Task: estimate the r²SCAN result for Bi2GaO5 in C2/c.
Answer: elastic constant (C11) 146 GPa, elastic constant (C12) 74.4 GPa, elastic constant (C13) 74.7 GPa, elastic constant (C22) 154 GPa, elastic constant (C23) 51.2 GPa and elastic constant (C33) 118 GPa

Q: What does r²SCAN give for a neutral oxygen interstitial in TaCrP in P31m, No. 157 (27-atom supercell, referenced to the pure elements)?
A: The formation energy is -0.66 eV.

Q: What does r2SCAN+rVV10 give for Hg2CdO2(SO4) in P-1?
A: The net magnetic moment is 0.00 μB/atom.

Q: What does r2SCAN+rVV10 with HSE06 band edges give for a NbN(100) [Fm-3m]/Al2O3(01-12) [R-3c] Schottky contact (remark: this method failed a lab check: a barrier's change between two metals on one substrate)?
A: The electron barrier is 3.59 eV and the hole barrier is 4.60 eV.

Task: estimate the r2SCAN+rVV10 result for cubic Rb2S (absolute temperature 300 K).
Answer: median free path (heat carriers) 27 nm, median speed (heat carriers) 1.6 km/s and median lifetime (heat carriers) 13 ps

Task: estimate the r2SCAN+rVV10 with HSE06 band edges result for a HoHg(110) [Pm-3m]/CsAgO(110) [I4/m] Schottky contact (remark: this method failed a lab check: a barrier's change between two metals on one substrate; 4f levels left out).
Answer: electron barrier 0.22 eV and hole barrier 2.51 eV

Q: What does r2SCANh give for ordered CdSn0.5Ge0.5P2 in I-4, No. 82?
A: The formation energy is -0.18 eV/atom.

Task: estimate the r²SCAN result for Rb4Mg2PbSn in Amm2.
Answer: field gradient Vzz (Sn) 2.54 ×10²¹ V/m² and field gradient's asymmetry (Sn) 0.87

Task: estimate the r2SCAN+rVV10 result for CsK2InAs2 in Ibam.
Answer: electrons per atom (filled shells, In 5p) 1.8, electrons per atom (filled shells, As 4s) 1.7, band centre from the valence band top (filled shells, As 4s) -9.41 eV, electrons per atom (filled shells, As 4p) 4.3 and band centre from the valence band top (filled shells, As 4p) -1.09 eV

Q: What does r²SCAN give for YAuSn in P63mc?
A: The vibrational free energy (50 K) is 20 meV/atom, the vibrational free energy (100 K) is 14 meV/atom, the vibrational free energy (200 K) is -13 meV/atom, the vibrational free energy (298 K) is -51 meV/atom, the vibrational free energy (600 K) is -214 meV/atom and the vibrational free energy (1000 K) is -489 meV/atom.

Task: estimate the an estimate of Ce³⁺'s light (PBEsol ΔSCF and a learned potential's force constants, scaled to measurement) result for Li4Sr3Si2N6 in Cm, No. 8.
Answer: estimated energy of Ce³⁺'s 5d-4f emission 1.49 eV

Task: estimate the rev-vdW-DF2 result for the (110) facet of ordered Mg0.75Zn0.25Au in P4/mmm, No. 123 (6.9-Å-thick slab).
Answer: work function 4.50 eV

Q: What does r2SCAN+rVV10 with HSE06 band edges give for P63/mmc LiO(0001) on R-3c Al2O3(01-12)?
A: The valence offset (film less substrate) is 1.52 eV and the conduction offset (film less substrate) is -2.32 eV.

Q: What does r²SCAN give for Ca2YAg3 in Cmmm?
A: The electrons per atom (filled shells, Y 4d) is 2.3, the band centre from the Fermi level (filled shells, Y 4d) is -1.69 eV, the electrons per atom (filled shells, Ag 4d) is 9.8 and the band centre from the Fermi level (filled shells, Ag 4d) is -5.07 eV.

Task: estimate the r²SCAN result for the Au/CdSe(000-1) contact.
Answer: interface energy 0.561 J/m²

Q: What does r2SCAN + spin-orbit coupling give for AgAl5Se8 in P-42m?
A: The undoped Seebeck coefficient (a, 900 K) is -305 μV/K and the undoped Seebeck coefficient (c, 900 K) is -1157 μV/K.

Task: estimate the AM05 result for Tl6SI4 in P4/mnc, No. 128.
Answer: volume 38.9 Å³/atom
When it is measured, the volume is 36.69 Å³/atom (293 K, diffraction).

Task: estimate the r²SCAN result for the (111) facet of epsilon-Ti2N in P42/mnm, No. 136.
Answer: work function 4.17 eV

Q: What does r²SCAN give for Ti4NbN2 in R-3m?
A: The field gradient Vzz (Nb) is -2.12 ×10²¹ V/m², the field gradient's asymmetry (Nb) is 0.00, the quadrupole coupling size (Nb) is 16.4 MHz, the highest NQR line (Nb) is 2.74 MHz, the field gradient Vzz (N) is 0.18 ×10²¹ V/m² and the field gradient's asymmetry (N) is 0.00.

Q: What does r²SCAN give for KHg4Bi3 in P4/mmm, No. 123?
A: The volume is 32.6 Å³/atom.

Q: What does r²SCAN give for Pr2SiO4(CN2) in P-1, No. 2 (remark: 4f levels left out)?
A: The energy above hull is 0.0 meV/atom and the density is 5.04 g/cm³.

Task: estimate the MACE-MPA-0 (machine-learned potential) result for CsLiH2 in R3m.
Answer: volume 18.8 Å³/atom

Q: What does r²SCAN give for YCoSiN in P4/nmm, No. 129?
A: The bulk modulus is 173 GPa.

Q: What does LDA give for ordered Ba0.5Sr0.5Mg0.5Zn0.5Si in Pmm2, No. 25 ((1,1) superlattice) (remark: doubtful: it includes the strain energy of another functional's geometry)?
A: The formation energy is -0.39 eV/atom.

Q: What does r²SCAN give for Y2RhIrZn in Imm2?
A: The resistivity times mean free path along worst axis is 21.8 ×10⁻¹⁶ Ω m².

Q: What does MACE-MPA-0 (machine-learned potential) give for Ca2SrTi2O7 in I4/mmm, No. 139?
A: The lowest optical phonon at the zone centre (negative if imaginary) is 12.83 cm⁻¹.

Q: What does r²SCAN give for Sc3TiCu2 in P4mm, No. 99?
A: The states at the Fermi level is 0.75 per eV per atom.

Task: estimate the r2SCAN+rVV10 result for CuNi4Se5 in R3m, No. 160.
Answer: net magnetic moment 0.02 μB/atom

Task: estimate the HSE06 result for CeHg3Se2F6 in C2/m, No. 12.
Answer: computed band gap 2.49 eV

Q: What does PBEsol+DMFT give for DyRu2Pb2 in I4/mmm, No. 139?
A: The largest lasting moment of a d shell in the paramagnet is 0.131 μB, the largest instantaneous moment of a d shell is 1.487 μB and the mass enhancement of the quasiparticles is 1.177.

Q: What does r²SCAN give for BaRuGa2Al in P4/mmm?
A: The electrons per atom (filled shells, Ba 5p) is 5.9, the band centre from the Fermi level (filled shells, Ba 5p) is -14.00 eV, the electrons per atom (filled shells, Ru 4d) is 7.6, the band centre from the Fermi level (filled shells, Ru 4d) is -3.10 eV, the electrons per atom (filled shells, Ga 4s) is 1.3 and the band centre from the Fermi level (filled shells, Ga 4s) is -6.48 eV.

Task: estimate the r²SCAN result for Fe2ZrSi in Fm-3m, No. 225.
Answer: mean Bader basin volume (Fe) 12.6 Å³, mean Bader basin volume (Zr) 11.7 Å³ and mean Bader basin volume (Si) 14.2 Å³